Q: What does DFT-PBE give for Pt3SrSb (P4mm)?
A: The ΔH_f is -0.6 eV/atom.

Task: estimate the PBE+rVV10L result for a neutral interstitial Cu atom in SnCSi6 (P-42m) (32-atom simulation cell).
Answer: calculated energy of the lowest unoccupied state relative to the highest occupied state 0.000 eV

Q: What does DFT-PBEsol give for KH (Fm-3m) (remark: without LO-TO splitting)?
A: The highest Γ-point phonon frequency is 470 1/cm.

Q: What does DFT-PBE give for HfOs2 (P63/mmc)?
A: The calculated band gap E_g is 0.0 eV.
Experiment gives it a band gap of 0 eV (a metal, no gap).

Task: estimate the DFT-r2SCAN result for BeCo2Fe (P4/mmm).
Answer: mean atomic volume 10 A^3/atom

Q: What does DFT-PBEsol give for La2Pd2GeAs (P-6m2)?
A: The ρ_el-ph (T = 300 K, lowest-resistivity direction) is 65.98 uOhm cm, the resistivity anisotropy ρ_max/ρ_min is 3.84 and the line resistivity at 8 nm linewidth and 300 K (square cross-section) is 85.5 uOhm cm.

Task: estimate the DFT-r2SCAN result for ThPS (P4/nmm).
Answer: unit cell dimension a 3.973 Å, lattice parameter c 8.220 Å, mass per unit volume 7.553 g/cc, average nearest-neighbor distance 2.891 Å and mean bond length at the S site for 5-fold coordination 2.947 Å
Experimentally, it has a = 3.986, c = 8.178 Å (295 K, X-ray diffraction).

Q: What does MACE-MPA-0+D3(BJ) (machine-learned potential) give for a two-dimensional (2D) nanosheet of tetragonal bismuth oxychloride (1-layer slab)?
A: The cleaving energy is 0.4 J/m^2.

Q: What does DFT-PBE give for a neutral Ge-on-Li antisite in SnAg4Li2Ge (R-3m) (32-atom supercell, referenced to the pure elements) (remark: doubtful: it includes the strain energy of another functional's geometry)?
A: The formation enthalpy is 2.0 eV.

Q: What does DFT-HSE06 give for GeSO7Te (P3)?
A: The calculated direct band gap is 5.32 eV.

Q: What does DFT-PBEsol give for YScInN3 (I4mm)?
A: The frequency of the lowest Γ-point optical mode (negative values denote imaginary frequencies) is 108.2 1/cm.

Q: What does rev-vdW-DF2 give for a two-dimensional (2D) nanosheet of Cr2SbBr2I (Pmm2) (2 layers thick) (remark: doubtful)?
A: The cleaving energy is 0.3 J/m^2.

Task: estimate the r2SCAN+U+rVV10 result for Tl2Ti2BrCl5 (C2).
Answer: ΔH_f -1.5 eV/atom

Task: estimate the WC result for Al2TiLa3O9 (Cmmm) (+1.6% (001) biaxial strain).
Answer: magnetic moment 0.1 μ_B/atom

Task: estimate the DFT-r2SCAN result for gillardite (Cu3NiO6H6Cl2) (remark: the magnetic order is undecided).
Answer: magnetic moment 0.3 μ_B/atom

Q: What does DFT-PBEsol give for rhodium (Rh)?
A: The unit cell dimension a is 3.783 Å, the mass per unit volume is 12.62 g/cc and the average nearest-neighbor distance is 2.675 Å.
In the lab, Rh (Fm-3m) shows a = 3.803 Å (fcc, 298 K) and a density of 12.42 g/cm³ (initial density of shock-test samples).